First-principles data

- ordered W0.75Mo0.25O3 (I4mm), uniaxial [100] strain of -2.4%: evGW0@r2SCAN calculated smallest direct gap 1.270 eV, median energy of the optical transitions 5.830 eV
- TiLa2BaO6 (R3): DFT (PBEsol) calculated smallest direct gap 3.470 eV
- CdNaKO2 (C2/m): r2SCAN meta-GGA calculated smallest direct gap 1.603 eV
- GaCaI3 (C2/m), (110) slab, 12.9 Å thick film: HSEsol calculated smallest direct gap 3.843 eV
- RhPSe (P2_13): HSE06 hybrid DFT calculated smallest direct gap 2.155 eV
- ScRbGeCl6 (P312), biaxial ε_∥ = -2.25%, (10-10) plane: r2SCAN meta-GGA calculated smallest direct gap 3.447 eV
- Th3N4 (R-3m): mTASK calculated smallest direct gap 2.848 eV
- Al2CuAsSe2 (I-4m2): DD-r2SCANH calculated smallest direct gap 2.044 eV
- Pb2Mg2P3As (C2): HSE06 hybrid DFT calculated smallest direct gap 0.917 eV, shear modulus (Hill average) 25.01 GPa, Young's modulus (Hill average) 64.90 GPa, Poisson's ratio (Hill average) 0.297, longitudinal speed of sound in a polycrystal 4.225 km/s, transverse speed of sound in a polycrystal 2.269 km/s
- SrBr3 (P-1): evGW0@PBEsol calculated smallest direct gap 3.911 eV
- ordered Rb0.5K0.5Br (Fm-3m): DD-RSH-CAM calculated smallest direct gap 7.289 eV
- CO2 (Pnma), Pna2_1 starting structure: r2SCAN0 calculated smallest direct gap 9.570 eV
- CsHSe3 (P2_1): HSE06 hybrid DFT calculated smallest direct gap 2.301 eV, hole mass (harmonic mean over directions) 2.272 m_e, shear modulus (Hill average) 3.72 GPa, Young's modulus (Hill average) 9.21 GPa, Poisson's ratio (Hill average) 0.237, longitudinal speed of sound in a polycrystal 1.725 km/s
- Ta2O5 (C2/m): DFT (PBEsol) (remark: doubtful: a label or description may not fit the structure that was computed) calculated smallest direct gap 3.298 eV; vs observed: Ta2O5 (Amm2): band gap = 4.0 eV (powder, diffuse reflectance)
- ZnMgSSe (P-4m2), under biaxial strain of +3% in the (001) plane, other dimensions fixed: r2SCAN0 calculated smallest direct gap 3.971 eV
- GaAl3As3Sb (P3m1), (11-20) surface, 4.1 Å film: r2SCAN meta-GGA calculated smallest direct gap 2.203 eV
- Ba2NaSbO (P4/mmm): ωB97X calculated smallest direct gap 4.368 eV
- RhCuNa2Cl6 (R3): DD-r2SCANH calculated smallest direct gap 3.810 eV
- ZnLi2GeS2Se2 (Fmm2): HSE06 hybrid DFT calculated smallest direct gap 2.415 eV
- Zr2HfC3 (P3m1): HSE06 hybrid DFT calculated smallest direct gap 0.888 eV
- GaAl4N5 (I4/m): r2SCAN meta-GGA calculated smallest direct gap 4.527 eV
- AgCd2AlO4 (I-42m), (100) surface, 7.6 Å film: DFT (PBEsol) calculated smallest direct gap 0.643 eV
- Pb3Mg3SSe5 (P3m1), +1.5% shear strain between [0001] and [1-100]: r2SCAN meta-GGA calculated smallest direct gap 1.341 eV
- Ba2InKBr6 (R3): BLYP calculated smallest direct gap 3.912 eV